Calculations on Fe2Pt2Ni3 in Cmmm (-0.5% uniaxial strain along [100]) with EAM (force field) yield an energy relative to the unstrained cell of 0.160 meV/atom and a uniaxial stress, positive in tension of -0.863 GPa. Calculations on Pd8SSi2 in #12 with r2SCAN yield a permittivity at 633 nm (ε1) of -1.5 and a permittivity at 633 nm (ε2) of 20. With PBEsol+DMFT at 600 K with a fixed double counting, we obtain for MgNi2Pd5 in P4/mmm (double counting: fixed, bands: pbesol, kelvin: 600) a magnetic ions' share of the states at the poorer edge of the gap by DMFT, taken as 0 if there is no gap or a wide band sets it of 0.00 %. With r2SCAN, we obtain for Al4Ni15V in #123 a field gradient Vzz (V) of 0.76 ×10²¹ V/m², a field gradient's asymmetry (V) of 0.00, a quadrupole coupling size (V) of 0.950 MHz and a highest NQR line (V) of 0.204 MHz. Calculations on Cd2CuO6Te in #12 with r2SCAN yield a sizes of spin moments (with spin-orbit coupling, Cu) of 0.66 μB. In the lab, BaIn2P2 (P21/m) shows a volume of 26.92 Å³/atom (90 K, diffraction). Calculations on BaIn2P2 in P63/mmc with r²SCAN+rVV10 yield a volume of 27.7 Å³/atom. With DD-RSH-CAM, we obtain for Au on the Zn site (Au_Zn) in indium gallium zinc oxide in #160 (remark: further charges may be stable) a zero phonon line (hole capture at charge 0) of 2.68 eV, a relaxation energy (hole capture at charge 0) of 1.26 eV, a mean phonon energy (hole capture at charge 0) of 54 meV, a classical barrier to nonradiative capture (hole capture at charge 0) of 0.40 eV, an emission peak if radiative (hole capture at charge 0) of 1.42 eV and an emission width at 300 K (hole capture at charge 0) of 0.70 eV. Experiment gives BaFe4O8Sr (P-31m) a volume of 14.83 Å³/atom (diffraction). Calculations on BaFe4O8Sr in #162 with r²SCAN+U yield a volume of 14.9 Å³/atom. Calculations on Sn/ZnO(10-10) with r2SCAN yield an interface energy of 0.94 J/m². With r²SCAN+U, we obtain for CsF8H2W in #2 a nearest neighbours (H–F) of 0.95 Å, a nearest neighbours (W–F) of 1.85 Å and a nearest neighbours (Cs–F) of 3.01 Å. With r2SCAN, we obtain for MnRh5Ga4 in P4/mmm a bulk modulus of 203 GPa. With HSE06, we obtain for Li4PTe in #2 a computed least direct gap of 2.43 eV, a computed band gap with spin-orbit coupling of 2.33 eV and a computed least direct gap with spin-orbit coupling of 2.43 eV. With r2SCAN, we obtain for BO20P5Sr6 in #120 (300 K) a lattice thermal conductivity (a) of 0.80 W/(m K), a lattice thermal conductivity (b) of 0.80 W/(m K) and a lattice thermal conductivity (c) of 0.69 W/(m K). With r2SCAN, we obtain for barium calcium carbonate in #150 (remark: signs depend on the cell's orientation) a second-harmonic coefficient (d11) of -0.60 pm/V. With r²SCAN+rVV10 with HSE06 band edges, we obtain for a missing S atom (V_S) in ordered CdTe0.75S0.25 in #31 (at the defect's most favorable μ limit) a formation energy with Fermi level at valence band top (charge +2) of 0.14 eV, a formation energy with Fermi level at valence band top (charge +1) of 1.17 eV, a formation energy with Fermi level at valence band top (charge 0) of 1.16 eV, a formation energy with Fermi level at valence band top (charge -1) of 2.82 eV and a formation energy with Fermi level at valence band top (charge -2) of 4.66 eV. Calculations on AsCo8 in #139 (double counting: fixed, bands: r2scan, kelvin: 600) with r²SCAN+DMFT at 600 K with a fixed double counting, paramagnetic, with an assumed rate for phonons yield a resistivity at 600 K by DMFT of 48 μΩ cm. Calculations on Ba2In7Si in P-4m2 with r2SCAN yield an interband ε2 (0.5 eV) of 43, an interband ε2 (0.75 eV) of 35, an interband ε2 (1 eV) of 28, an interband ε2 (1.25 eV) of 29, an interband ε2 (1.5 eV) of 27 and an interband ε2 (2 eV) of 23. With r2SCAN, we obtain for CuPuS3Sr in #63 a net moment of 0.83 μB/atom. With r²SCAN+rVV10, we obtain for Zn2SnO4(001) [spinel (100)]/CaPtO3(011) a work of separation of 2.17 J/m² and a shortest distance across of 1.87 Å. Calculations on Ta2AlC on 6H-SiC(000-1) with r2SCAN yield an interface energy of 0.62 J/m². Calculations on CdCuF6Li2 in #15 with r²SCAN+U yield a volume of 12.0 Å³/atom. Calculations on ScRhIrSi2 in I-4m2 with PBEsol + spin-orbit coupling yield a resistivity at 300 K (a) of 27 μΩ cm and a resistivity at 300 K (c) of 12 μΩ cm. Calculations on La3Ni4 in #63 with r2SCAN yield a computed band gap of 0.00 eV. With r2SCAN, we obtain for In5La2Pt4 in #69 a plasma frequency of 3.59 eV, a rms Fermi velocity of 5.70 ×10⁵ m/s, a resistivity times mean free path of 23.3 ×10⁻¹⁶ Ω m², a lowest plasma frequency of 2.78 eV, a highest plasma frequency of 4.00 eV and a resistivity times mean free path along best axis of 19.7 ×10⁻¹⁶ Ω m².